Simulation summary

With BEEF-vdW, we obtain for ZrGe2 in Cmcm a volume per atom of 19 Å³ per atom. In the lab, ZrGe2 (Cmcm) shows a volume of 17.78 Å³/atom (diffraction).
Calculations on B1 indium nitride with DFT (LDA) yield a volume per atom of 12 Å³ per atom. Measurements on InN (P63mc) find a volume of 15.39 Å³/atom (diffraction).
Calculations on zinc-blende aluminum antimonide with PBE+D3(BJ) yield a volume per atom of 29 Å³ per atom. In the lab, it shows a volume of 28.86 Å³/atom (diffraction).
With optB88-vdW, we obtain for B2 YAu in Pm3̄m a volume per atom of 23 Å³ per atom. Experiment gives it a volume of 22.54 Å³/atom (diffraction).
Calculations on tungsten sulfoselenide (WSeS) in Pnma with r2SCAN+rVV10 yield a volume per atom of 20 Å³ per atom.
With GFN1-xTB (tight binding), we obtain for CoNi2Si6 in Cmcm (remark: doubtful: it relaxed to a cell whose proportions differ from the given one's by over 8%) a volume per atom of 15 Å³ per atom.
With DFT-PBEsol, we obtain for C15 YIr2 in Fd-3m (-0.5% biaxial strain in the (001) plane) a volume per atom of 17 Å³ per atom. Experimentally, unstrained YIr2 (Fd-3m) has a volume of 17.58 Å³/atom (diffraction).
Calculations on half-Heusler lithium zinc phosphide with DFT-r2SCAN yield a volume per atom of 15 Å³ per atom. In experiments on it, the volume is 16.08 Å³/atom (diffraction).
With DFT-r2SCAN, we obtain for IrF3 in R-3c a volume per atom of 12 Å³ per atom. As measured, it has a volume of 12.13 Å³/atom (diffraction).
With EAM (force field), we obtain for PtCu3 in Pm-3m a volume per atom of 12 Å³ per atom.
With r2SCAN+rVV10, we obtain for Mn₃GeTe₄ in R3̄m a volume per atom of 25 Å³ per atom.
With r2SCAN+rVV10, we obtain for Co3Ni2Cu in P-3m1 a volume per atom of 11 Å³ per atom.
Calculations on Sr₂PbMoO₆ (strontium lead molybdenum oxide) in R3 with DFT-r2SCAN yield a volume per atom of 15 Å³ per atom.
With DFT-r2SCAN, we obtain for zinc oxalate (ZnC₂O₄) in C2/m a volume per atom of 10 Å³ per atom.
Calculations on LiOH·H₂O in C2/m with HSE06+D3 yield a volume per atom of 7 Å³ per atom. In the lab, LiOH·H2O (C2/m) shows a volume of 7.59 Å³/atom (diffraction).
Calculations on intermetallic VIrBe₂ in F4̄3m with DFT-r2SCAN yield a volume per atom of 11 Å³ per atom.
With DFT-PBEsol, we obtain for delafossite ScCuO2 in R-3m (+1% biaxial strain in the (10-10) plane) a volume per atom of 13 Å³ per atom. In experiments on unstrained ScCuO2 (R-3m), the volume is 12.75 Å³/atom (diffraction).
With DFT-r2SCAN, we obtain for Li₁₁Co₂N₇ (lithium cobalt nitride) in P1 a volume per atom of 9 Å³ per atom.
With DFT-r2SCAN, we obtain for LaPd₃H (lanthanum palladium hydride) in Pm3̄m a volume per atom of 15 Å³ per atom.
Calculations on antiperovskite Mn₃RhN with DFT-r2SCAN yield a volume per atom of 12 Å³ per atom. In experiments on it, the volume is 12.19 Å³/atom (diffraction).
Calculations on CaY₂Se₄ (calcium yttrium selenide) in P2/m with r2SCAN+rVV10 yield a volume per atom of 28 Å³ per atom.
With rigid-ion Morse (force field), we obtain for beta-cristobalite silica in I4̄2d (remark: doubtful) a volume per atom of 17 Å³ per atom. Experiment gives SiO2 (P3221) a volume of 12.58 Å³/atom (298 K, diffraction).
Calculations on CaB₃C₄N in Amm2 with DFT-HSE06 yield a volume per atom of 12 Å³ per atom.
With DFT-r2SCAN, we obtain for La₂OsN₄ (lanthanum osmium nitride) in I4/mmm a volume per atom of 14 Å³ per atom.
With r2SCAN+rVV10, we obtain for intermetallic ScIrBi in I4mm a volume per atom of 22 Å³ per atom.
With DFT-r2SCAN, we obtain for VWC2 in P-6m2 a volume per atom of 10 Å³ per atom.
With r2SCAN+D4, we obtain for Bi₂Te (bismuth telluride) in P3̄m1 a volume per atom of 34 Å³ per atom.
Calculations on GeAs₂Te₄ in R3̄m with optB86b-vdW yield a volume per atom of 28 Å³ per atom.
Calculations on intermetallic MgAuSn in P6₃mc with DFT-r2SCAN yield a volume per atom of 22 Å³ per atom. Experiment gives MgAuSn (F-43m) a volume of 21.95 Å³/atom (diffraction).
With DFT-HSE06, we obtain for K₂BaO₂ (potassium barium oxide) in C2/c a volume per atom of 24 Å³ per atom.
Calculations on Cs₂AgBr₄ (cesium silver bromide) in I4/mmm with r2SCAN+rVV10 yield a volume per atom of 36 Å³ per atom.
Calculations on TlCu₃S₈ (thallium copper sulfide) in R3̄ with r2SCAN+rVV10 yield a volume per atom of 17 Å³ per atom.